Calculations on Cu2HgSiTe2S2 (space group C2, No. 5) (at 300 K) with r2SCAN meta-GGA yield a frequency at 50% cumulative lattice thermal conductivity of 22 1/cm and a frequency at 90% cumulative lattice thermal conductivity of 65 1/cm.
Calculations on Ta6Zn7 (space group R-3m) with r2SCAN meta-GGA yield a thermal pressure coefficient along the a axis at 300 K of 4.4 MPa/K, a ∂Pb/∂T at constant strain at 300 K of 4.4 MPa/K and a c-axis thermal pressure coefficient at 300 K of 5.1 MPa/K.
Calculations on Rb2TeCl4F2 (space group C2/m, No. 12) with r²SCAN+rVV10 yield an E_above_hull of 51 meV per atom, a cohesive energy of 3.14 eV atom⁻¹, a theoretical density of 3.48 g/cc and an energy of formation including the spin-orbit interaction of -1.892 eV atom⁻¹.
Calculations on Zr6MoRh (space group I4/mmm) with r2SCAN meta-GGA yield a shear modulus G of 44.3 GPa, a Young's modulus E of 118 GPa, a Poisson's ratio σ of 0.33, a theoretical density of 7.55 g/cc, a bulk modulus of 114 GPa and a universal anisotropy of 0.44.
Calculations on AlTi7N8 (space group Fm-3m, No. 225) with r2SCAN meta-GGA yield a V/N of 9.3 Å³/atom.
Calculations on Sc4SiTe3 (space group P2/c, No. 13) with r2SCAN meta-GGA yield a Si-site Vzz of 0.45 ×10²¹ V/m² and a Si quadrupolar asymmetry parameter ηQ of 0.22.
With DFT-LDA, we obtain for a freestanding sheet of Ti2SiAsTe2 (space group P-4m2, No. 115) (2 layers) (remark: doubtful) a cleavage energy Ecl of 0.28 J/m².
Calculations on a freestanding sheet of PbZnTe2 (space group P3m1, No. 156) (1 layer) with rVV10 (remark: doubtful) yield a conduction band minimum below the vacuum level of 4.51 eV.
Calculations on MgNa2SnSe4 (space group I-4, No. 82) (on the lattice of MgAg2SnSe4) with HSE06 hybrid DFT yield a conduction-band effective mass of 0.30 m0.
With PBEsol+DMFT, we obtain for the (0 0 1) surface of V4SbSe8 (space group F-43m, No. 216) (15.3 Å film) a long-time d-shell moment in the paramagnet (maximum over sites) of 2.435 Bohr magnetons and a largest unscreened (instantaneous) d-shell local moment of 2.756 Bohr magnetons.
With r2SCAN meta-GGA, we obtain for BaSc2S4 (space group Pnma, No. 62) (at 600 K) an ω at 50% κph accumulation (100 nm grains) of 64 1/cm and an ω at 90% κph accumulation (100 nm grains) of 194 1/cm.
Calculations on AgCu2F5 (space group P2_1/m, No. 11) with r²SCAN+U yield an E_above_hull of 40 meV per atom and a theoretical density of 5.47 g/cc.
Calculations on NaRaH3 (space group Pm-3m, No. 221) with r2SCAN meta-GGA yield an enthalpy of formation of -0.44 eV atom⁻¹.
Calculations on YGe2 (space group P6/mmm, No. 191) with r²SCAN-L yield an enthalpy of formation of -0.46 eV atom⁻¹.
Calculations on C6H8CdN10S2 (space group P21/c) with r²SCAN+rVV10 yield an elastic constant C44 of 8.7 GPa, an elastic constant C55 of 6.1 GPa, an elastic constant C66 of 12.8 GPa, an elastic constant C15 of 4.3 GPa, an elastic constant C25 of -1.3 GPa and an elastic constant C35 of 1.4 GPa.
Calculations on K2Li3I5 (space group C2/m) (+1.8% shear strain between [001] and [010]) with AM05 yield a theoretical energy gap of 3.95 eV.
Calculations on F on S's site in MgIn2S4 (space group Fd-3m) (in the growth that favours it most) with r²SCAN with HSE06 band edges (remark: further charges may be stable) yield a formation energy (charge +1, Fermi level at VBM) of -0.61 eV and a formation energy (charge -1, Fermi level at VBM) of 4.97 eV.
Calculations on holes in Tl2PbCr2O8 (space group R-3m) with HSE06 + spin-orbit coupling yield a Seebeck coefficient at 900 K and a carrier concentration of 1e+18 cm⁻³ of 807 uV/K, a Seebeck coefficient at 900 K and a carrier concentration of 1e+19 cm⁻³ of 609 uV/K, a Seebeck coefficient at 900 K and a carrier concentration of 1e+20 cm⁻³ of 411 uV/K and a Seebeck coefficient at 900 K and a carrier concentration of 1e+21 cm⁻³ of 212 uV/K.
Calculations on Cd4ZnHgSe6 (space group Cm, No. 8) with Stillinger-Weber (force field) yield a bulk modulus K of 56 GPa.
Calculations on ZrNi4P2 (space group P4_2/mnm, No. 136) with r2SCAN meta-GGA yield a Drude plasma frequency in the a direction of 3.2 eV and a c-axis plasma frequency of 3.6 eV.
With DFT (PBEsol), we obtain for fluorite-type PtSn2 (space group Fm-3m, No. 225) (-2.4% biaxial strain in the (110) plane) a V/N of 22.0 Å³/atom. Measurements on unstrained PtSn2 (Fm-3m) find a volume of 22.19 Å³/atom (diffraction).
With r2SCAN meta-GGA, we obtain for BaPt2Zn5 (space group Immm, No. 71) an ε2 at 0.5 eV excluding the intraband (Drude) term of 54, an ε2 at 0.75 eV excluding the intraband (Drude) term of 36, an ε2 at 1 eV excluding the intraband (Drude) term of 30, an ε2 at 1.25 eV excluding the intraband (Drude) term of 27, an ε2 at 1.5 eV excluding the intraband (Drude) term of 23 and an ε2 at 2 eV excluding the intraband (Drude) term of 14.
Calculations on KTaP2 (space group I-42d, No. 122) with r2SCAN meta-GGA yield a theoretical density of 3.79 g/cc, a signed distance to the hull of all other phases (positive above) of 372 meV per atom and a cohesive energy of 4.31 eV atom⁻¹.
With HSE06 hybrid DFT, we obtain for Ag2SnGeS4 (space group Pmn2_1, No. 31) a high-frequency dielectric constant of 7.26, a refraction index of 2.70, a Δn of 0.597, a below-bandgap Fresnel reflectance of 0.210 and an electronic polarisability of 30.2 Å³ per formula unit.
With r²SCAN+rVV10, we obtain for Ag2HgSeCl2 (space group Cmc2_1, No. 36) an electron effective mass for density of states calculations of 0.33 m0, a 300 K effective density of conduction-band states NC of 4.8e+18 per cm³, a ΔE to next CB of 0.48 eV, a hole effective mass mp* of 2.8 m0, a hole DOS effective mass of 4.7 m0 and a VB effective density of states at 300 K of 2.6e+20 per cm³.
With HSE06 hybrid DFT, we obtain for the (001) surface of Zn2Sn2Sb3P (space group C2) (ending in half a plane of Sb over Zn, from the bulk band edges) a conduction band minimum below the vacuum level of 4.02 eV.
With DFT (PBEsol), we obtain for Sn_Cd in greenockite (CdS) (1 in 24) a substitution energy of 1.18 eV.
With r²SCAN + spin-orbit coupling, we obtain for free holes in In3GaP4 (space group P-43m, No. 215) a highest power factor normalised by the relaxation time at 300 K with a Seebeck coefficient of magnitude no less than 100 microvolts per K of 15 ×10¹⁰ W/(m K² s).
Calculations on KNa4Cu3F12 (space group Im-3, No. 204) with r2SCAN meta-GGA yield a theoretical band gap Eg of the nonmetallic spin channel of 2.53 eV.
With r2SCAN meta-GGA, we obtain for ScZr2ZnN (space group P4/mmm, No. 123) a free-carrier plasma frequency of 3.82 eV, a vF,rms of 4.67 ×10⁵ m/s, a product of resistivity and mean free path of 16.1 ×10⁻¹⁶ Ω m², a smallest intraband plasma frequency of 3.80 eV, a maximum plasma frequency of 3.84 eV and a ρ0λ along the best axis of 15.3 ×10⁻¹⁶ Ω m².
With r2SCAN meta-GGA, we obtain for Na2CdSnS4 (space group C2, No. 5) an enthalpy of formation of -0.95 eV atom⁻¹.
With r2SCAN meta-GGA, we obtain for SrTe2O5 (space group P2_1/c, No. 14) a first-neighbor distance r(Te–O) of 1.85 Å and a first-neighbor distance r(Sr–O) of 2.47 Å.